MgCdTe2 in P3m1; PET-OMAD-S (machine-learned potential); volume 34 Å3/atom
LaAu2Ga in Cmcm; DFT (PBE); volume 22 Å3/atom
Zr3Co4Sn in I41/amd; r2SCAN meta-GGA; volume 16 Å3/atom
InCrO3 in R3c; DFT (PBEsol); volume 11 Å3/atom
(SBr3)(SO3Br) in P-1; r2SCAN+D4; volume 26 Å3/atom
Ge2ZrSiO6 in Pmm2; DFT (PBEsol); volume 12 Å3/atom
indium nitride, (0001) plane strained biaxially by -0.75%; DFT (PBEsol); volume 15 Å3/atom [lab value: unstrained InN (P63mc): volume 15.39 Å³/atom (diffraction)]
barium monosilicide in Cmcm; MACE-MPA-0 (machine-learned potential); volume 32 Å3/atom [lab value: volume 30.97 Å³/atom (diffraction)]